DFT results

We ran HSE06 on BeAs2 in C2/c and found that its V/N is 18.7 Å³ per atom.

When InTlThF6 in P-6 ((0001) in-plane biaxial strain of -1.5%) is calculated with PBEsol, the V/N is 16.7 Å³ per atom.

We ran r2SCAN+U on Mn2BaTl3F9 in P-3m1 and found that its V/N is 18.3 Å³ per atom.

We ran r2SCAN on L12 SnPd3 in Pm-3m and found that its V/N is 16.0 Å³ per atom. Experiment gives it a volume of 15.71 Å³/atom (diffraction).

When SnTi3O in Pm-3m is calculated with r2SCAN (remark: doubtful), the V/N is 15.0 Å³ per atom.

We ran PBEsol on Pb3SeTe2 in Immm ((001) in-plane biaxial strain of +1%) and found that its V/N is 32.1 Å³ per atom.

When WCo3Al2 in P4/mmm (-1.5% biaxial strain in the (001) plane) is calculated with r2SCAN+rVV10, the V/N is 11.5 Å³ per atom.

We ran PBEsol on Fe2P2O7 in C2/m and found that its V/N is 10.9 Å³ per atom. Measurements on Fe2P2O7 (P21/c) find a volume of 10.37 Å³/atom (296 K, diffraction).

We ran r2SCAN on Ta2N in P63/mmc and found that its V/N is 13.4 Å³ per atom.

We ran HSE06 on NbBiO4 in Cmc21 ((001) in-plane biaxial strain of -0.75%) and found that its V/N is 13.8 Å³ per atom. In the lab, unstrained NbBiO4 (P-1) shows a volume of 13.55 Å³/atom (diffraction).

We ran r2SCAN on Hf2InP in P63/mmc and found that its V/N is 20.5 Å³ per atom.

We ran AM05 on Al2Bi2BaO7 in R32 and found that its V/N is 18.1 Å³ per atom.